DFT results

At the DFT (r2SCAN) level, YAg4 (space group I4/m) shows a shear modulus of 27.3 GPa, a Young's modulus of 74.3 GPa, a Poisson ratio of 0.36, a density of 8.96 g/cm³, a hydrostatic bulk modulus of 90.2 GPa and a universal anisotropy index of 1.7.

At the DFT (r2SCAN) level, CuAgBi (space group P63mc) (on the lattice of CuInBi) shows a lowest optical phonon at the zone centre (negative if imaginary) of 22.92 cm⁻¹.

According to DFT-LDA, anti-CdI2-type Ti2O (space group P-3m1) (+2% uniaxial strain along [1-100], other dimensions held) has a lowest optical phonon at the zone centre (negative if imaginary) of 146.5 cm⁻¹.

According to DFT (r2SCAN), Nb2Cr3Ga (space group R-3m) has a field gradient Vzz (Nb) of -1.56 ×10²¹ V/m², a field gradient's asymmetry (Nb) of 0.00, a quadrupole coupling size (Nb) of 12.0 MHz, a highest NQR line (Nb) of 2.01 MHz, a field gradient Vzz (Cr) of 3.43 ×10²¹ V/m² and a field gradient's asymmetry (Cr) of 0.09.

According to DFT (r2SCAN), Sn3GeSi8 (space group Cm) (-0.75% uniaxial strain along [001]) has a density of states within about 0.4 eV of the Fermi level of 0.086 states/eV per atom, an energy relative to the unstrained cell of 0.500 meV/atom and a uniaxial stress, positive in tension of -0.812 GPa.

According to r2SCAN+rVV10, KPbSnCl5 (space group C2/c) has a field gradient Vzz (K) of 1.41 ×10²¹ V/m², a field gradient's asymmetry (K) of 0.20, a quadrupole coupling size (K) of 2.06 MHz, a highest NQR line (K) of 1.04 MHz, a field gradient Vzz (Pb) of 15.3 ×10²¹ V/m² and a field gradient's asymmetry (Pb) of 0.67.

At the hybrid DFT (HSE06) level, Cs2YScSe4 (space group P-3m1) shows a calculated smallest direct gap of 3.258 eV, a shear modulus (Hill average) of 23.33 GPa, a Young's modulus (Hill average) of 58.31 GPa, an elastic constant C11 of 68.85 GPa, an elastic constant C12 of 23.78 GPa and an elastic constant C13 of 21.40 GPa.

At the PET-OMat-S (machine-learned potential) level, Ta3Zn (space group Pm-3n) shows a shear modulus (Hill average) of 49.20 GPa, a Young's modulus (Hill average) of 133.5 GPa, an elastic constant C11 of 298.7 GPa, an elastic constant C12 of 83.03 GPa, an elastic constant C44 of 27.28 GPa and a Poisson's ratio (Hill average) of 0.356.

At the DFT (r2SCAN) level, LaMgIn3 (space group I-4m2) shows a resistivity times mean free path along worst axis of 23.3 ×10⁻¹⁶ Ω m².

According to DFT (r2SCAN), the (111) GaMo4Te4Se4 surface (space group F-43m) (outermost layer Ga, subsurface Se, from the bulk band edges) has a surface ionization energy of 5.5 eV.

According to DFT (PBEsol), Cu2ZnGeTeSe3 (space group P1) has a formation energy of -0.3 eV per atom.

At the r2SCAN+rVV10 level, a PtO2/In2Se3-oct van der Waals heterostructure shows a binding energy of 14.6 meV/Å², a spacing of 2.97 Å and an interface dipole of 0.150 eV.

According to r2SCAN+rVV10 with HSE06 band edges, P31c Si3N4(10-10) on F-43m BN(110) has a valence offset (film less substrate) of 0.35 eV and a conduction offset (film less substrate) of 0.70 eV.

At the DFT (r2SCAN) level, SrYCuSe2S (space group Cmcm) shows a mean on site force constant (Sr) of 58 N/m, a mean on site force constant (Y) of 128 N/m, a mean on site force constant (Cu) of 55 N/m, a mean on site force constant (Se) of 99 N/m and a mean on site force constant (S) of 112 N/m.

At the hybrid DFT (HSE06) level, LaNiGe2Sn (space group I4mm) shows a formation energy of -0.6 eV per atom.

According to hybrid DFT (HSE06), F on O's site next to a vacancy of O in HfSiO4 (space group I41/amd) has a metastable transition level above valence band (0/-1) of 5.57 eV and a metastable transition level below conduction band (0/-1) of 1.67 eV.

According to DFT (r2SCAN), TaWB2 (space group Amm2) has an absorption of a small sphere in water (400 to 700 nm) of 15 μm²/μm³ and an absorption of a small sphere in water (700 to 1350 nm) of 4.8 μm²/μm³.

According to DFT (r2SCAN), 1:2 ordered perovskite barium magnesium tantalate has a highest polar longitudinal frequency of 813 cm-1.

According to DFT (r2SCAN), Sr3Ga11 (space group Immm) has a volume of 21 Å³ per atom.

According to DFT (r2SCAN), Zr4Fe4Si7 (space group I4/mmm) has an interband ε2 (0.5 eV) of 64, an interband ε2 (0.75 eV) of 42, an interband ε2 (1 eV) of 35, an interband ε2 (1.25 eV) of 26, an interband ε2 (1.5 eV) of 25 and an interband ε2 (2 eV) of 20.

At the hybrid DFT (HSE06) level, K2NaIrCl6 (space group I4/m) shows a calculated band gap of 3.3 eV.

At the r2SCAN+rVV10 level, SrSb6S8I4 (space group P-1) shows a nearest neighbours (Sb–S) of 2.46 Å, a nearest neighbours (Sb–I) of 2.94 Å and a nearest neighbours (Sr–S) of 3.00 Å.

According to r2SCAN+U, NiFeTeO6 (space group P42nm) (at 300 K) has a lattice thermal conductivity (a) of 12 W/(m K), a lattice thermal conductivity (b) of 12 W/(m K) and a lattice thermal conductivity (c) of 14 W/(m K).

When CuP2 (P21/c) is measured, a = 5.8, b = 4.806, c = 7.526 Å (X-ray diffraction, on the paper's own axes). At the vdW-DF2 level, copper diphosphide (space group P21/c) (remark: it relaxed far from the starting structure) shows a lattice constant a of 5.756 Å, a lattice constant b of 5.101 Å, a lattice constant c of 8.094 Å and a cell angle β of 108.39 degrees.

At the hybrid DFT (HSE06) level, CsTlCu2Ti2Se6 (space group Pm) (remark: doubtful: it includes the strain energy of another functional's geometry) shows an energy of mixing from TlCuTiSe3 and CsCuTiSe3 in the P21/m structure of 6.702 meV/atom.

At the DFT (r2SCAN) level, ZrCoRuGa (space group F-43m) shows a shear modulus of 94.5 GPa, a Young's modulus of 238 GPa, a Poisson ratio of 0.26, a density of 9.15 g/cm³, a hydrostatic bulk modulus of 166 GPa and a universal anisotropy index of 0.01.

At the DFT (r2SCAN) level, Y5AlSn2 (space group I4/mcm) shows a plasma frequency of 1.81 eV, a rms Fermi velocity of 2.44 ×10⁵ m/s, a resistivity times mean free path of 40.9 ×10⁻¹⁶ Ω m², a lowest plasma frequency of 1.65 eV, a highest plasma frequency of 1.88 eV and a resistivity times mean free path along best axis of 39.6 ×10⁻¹⁶ Ω m².

At the DFT (r2SCAN) level, Ag3ZnGa2 (space group Pmmn) shows a resistivity times mean free path along worst axis of 12.8 ×10⁻¹⁶ Ω m².

As measured, unstrained Ge (P43212) has a volume of 20.45 Å³/atom (diffraction). According to GFN1-xTB (tight binding), ST12 germanium (+3% biaxial strain in the (100) plane) has a volume of 23 Å³ per atom.

At the DFT (r2SCAN) level, Ca4Au3Ga (space group Pmm2) shows a permittivity at 633 nm (ε1) of -8.2 and a permittivity at 633 nm (ε2) of 8.4.

At the DFT (r2SCAN) level, Ce3Cu4Sn4 (space group Immm) shows a field gradient Vzz (Cu) of -1.63 ×10²¹ V/m², a field gradient's asymmetry (Cu) of 0.79, a quadrupole coupling size (Cu) of 8.66 MHz and a highest NQR line (Cu) of 4.75 MHz.

At the hybrid DFT (HSE06) level, Zn2SnGeN4 (space group I-4) shows a calculated band gap of 2.0 eV.